We ran r2SCAN+rVV10 with HSE06 band edges on H in an interstitial position in In₂ZnTe₃Se (P1) (in the growth that favours it most) and found that its formation energy (E_F = E_g/2) is 1.55 eV.
We ran r²SCAN on Rh₃U₂Si₅ (Ibam) and found that its electronic density of states N(E_F) with SO coupling is 0.69 per eV per atom.
In experiments on SnPbO3 (Fd-3m), the volume is 15.39 Å³/atom (diffraction). We ran AM05 on SnPbO₃ (P4/mbm) and found that its atomic volume is 13.8 A^3/atom.
We ran r²SCAN on Al₇As₂Sb₅ (R3m) (+2% uniaxial strain along [11-20], other dimensions held) (remark: without LO-TO splitting) and found that its ω_max(Γ) is 360 cm-1.
As measured, MoMgO4 (C2/m) has a formation enthalpy of -329.9 kcal/mol (298 K). We ran GGA-PBEsol on β-MoMgO₄ (C2/m) and found that its formation enthalpy is -2.34 eV/atom.
We ran r²SCAN on IrCuBaO₆ (C2) and found that its total magnetic moment per atom is 0.00 μ_B/atom.
When C9H17NO3 (P-1) is calculated with r2SCAN+rVV10 shifted to the HSE06 gap, the long-wavelength index of refraction is 1.60, the ε_∞ is 2.56, the real refractive index (589 nm) is 1.61, the static electronic birefringence is 0.094, the Δn(589 nm) is 0.101 and the Abbe no. is 63.
We ran r²SCAN on NiY₆Se₅ (C2/m) and found that its elastic constant C11 is 125 GPa, its elastic constant C12 is 32.9 GPa, its elastic constant C13 is 43.8 GPa, its elastic constant C22 is 125 GPa, its elastic constant C23 is 42.9 GPa and its elastic constant C33 is 111 GPa.
When GaNaTe₂ (I4/mcm) (at 300 K) is calculated with r2SCAN+rVV10, the lattice thermal conductivity along the a axis within a single 100 nm grain is 0.50 W/m·K, the b-axis lattice thermal conductivity of a single 100 nm grain is 0.50 W/m·K and the phonon thermal conductivity in the c direction inside one 100 nm grain is 1.8 W/m·K.
We ran GGA-PBEsol on Cu₄Mg₂Ca (I4/mmm) and found that its formation enthalpy is -0.05 eV/atom.
We ran HSE12s on the (110) surface of Sn₂Ag₈Mg (C2/m) (7.9 Å film) and found that its computed band gap E_g is 0.00 eV.
We ran r²SCAN on Ta₂AgLaO₇ (I4̄m2) (remark: has imaginary modes) and found that its most negative vibrational frequency of the lattice is -93 cm-1 and its ω_max is 924 cm-1.
When PtGaCrO6 (P42nm) (at 600 K) is calculated with r²SCAN, the median mean free path of heat-carrying phonons is 34 nm, the median speed of heat-carrying phonons is 3.7 km s⁻¹ and the κ-weighted median phonon relaxation time is 7.6 ps.
Experiment gives OsFeCa2O6 (P21/c) a band gap of 1.2 eV. When double perovskite OsFeCa₂O₆ (P2₁/c) is calculated with HSE, the computed minimum direct band gap is 2.45 eV.
When 5H-CrBaO₃ is calculated with r²SCAN (remark: not the ground state), the atomic volume is 12.6 A^3/atom.
When conduction electrons in BeSrF₄ (P2₁/c) is calculated with HSE06 + SOC, the thermopower S with 1e+18 carriers/cm³ at 600 K is -504 μV/K, the thermopower S with 1e+19 carriers/cm³ at 600 K is -308 μV/K and the thermopower S with 1e+20 carriers/cm³ at 600 K is -131 μV/K.